DFT-r2SCAN run on La₃NiPt₂ZnSn₂ in #38 finished: states at Fermi level with spin-orbit coupling = 0.62 per eV per atom
r2SCAN+rVV10 run on C5H7Cl3N2O in P21/c finished: electrons per atom (filled shells, C 2p) = 2.4, band centre from the valence band top (filled shells, C 2p) = -5.73 eV, electrons per atom (filled shells, H 1s) = 0.5, band centre from the valence band top (filled shells, H 1s) = -7.13 eV, electrons per atom (filled shells, O 2p) = 5.0, band centre from the valence band top (filled shells, O 2p) = -4.20 eV
CHGNet 0.3.0 (machine-learned potential) run on HfScCo in #46 finished: volume = 18.2 Å³/atom
HISS run on SiO₂ in #5, (010) biaxial strain, ε = -0.8% (remark: without LO-TO splitting) finished: highest zone-center phonon = 1266 cm-1 [experiment: unstrained SiO2 (rutile (stishovite), P42/mnm): highest zone-centre phonon = 967 cm⁻¹ (Raman scattering)]
r2SCAN+rVV10 run on Fm-3m Cu(100) on Pm-3m KNiF3(100) (remark: this method failed a lab check: work of separation) finished: work of separation = 1.10 J/m²
DFT-r2SCAN run on Ba₂CaBiO₆ in #225 finished: computed band gap = 0.00 eV
PET-OMat-S (machine-learned potential) run on RuCuCo in #25 finished: shear modulus (Hill average) = 85.80 GPa, Young's modulus (Hill average) = 222.9 GPa, Poisson's ratio (Hill average) = 0.299, longitudinal speed of sound in a polycrystal = 5.465 km/s, transverse speed of sound in a polycrystal = 2.925 km/s, elastic Debye temperature = 420.9 K
DFT-PBEsol run on SrB₂C₂(100) in #127, 8.1 Å thick film finished: surface electron affinity = 3.59 eV
DFT-r2SCAN run on cubic ZrOS(110), terminated by S over ZrOS, from the bulk band edges finished: surface ionization energy = 6.65 eV
DFT-r2SCAN run on B₈O in #6 finished: mean Bader basin volume (B) = 6.9 Å³, mean Bader basin volume (O) = 11.2 Å³
r2SCAN with spin–orbit coupling run on hexagonal antiperovskite Ba₃SbN, electrons in the conduction band (remark: The undoped crystal's own electrons and holes change the coefficient by 10 μV/K or more up to 10¹⁸ per cm³ at 900 K, and the second set's often at heavier doping and lower temperature too. Those values hang on the gap, and on giving electrons and holes the same relaxation time. r2SCAN usually makes a gap too narrow. HSE06 gives these bands a gap of 1.30 eV) finished: highest power factor over relaxation time (with a coefficient of at least 100 microvolt per K, 600 K) = 18 ×10¹⁰ W/(m K² s)
DFT-HSE06 run on apatite-type Ba₅V₃O₁₂F, F-site vacancy finished: transition level above valence band (+1/0) = 4.69 eV, transition level below conduction band (+1/0) = 0.99 eV, transition level above valence band (0/-1) = 5.56 eV, transition level below conduction band (0/-1) = 0.13 eV
DFT-HSE06 run on RbCdAsBr₃Cl₃ in #1, lattice fixed to that of RbCdSbBr₃Cl₃ finished: computed smallest direct gap = 4.091 eV
DD-r2SCANH run on Mg2Cd3SeTe4 in R3m, +2.4% biaxial strain in the (10-10) plane, other dimensions held finished: computed smallest direct gap = 1.569 eV
DFT-r2SCAN run on Cu₂B₂Se₃S in #5 (remark: signs depend on the cell's orientation) finished: piezoelectric stress coefficient (e34) = -0.08 C/m², piezoelectric stress coefficient (e36) = -0.01 C/m²
r2SCAN+rVV10 run on EuTh₄As₅ in #12 finished: states at the Fermi level per eV per atom of its element (Eu 5d) = 0.27, states at the Fermi level per eV per atom of its element (Eu 4f) = 0.66, states at the Fermi level per eV per atom of its element (Th 6d) = 0.59, states at the Fermi level per eV per atom of its element (Th 5f) = 0.29, states at the Fermi level per eV per atom of its element (As 4s) = 0.003, states at the Fermi level per eV per atom of its element (As 4p) = 0.087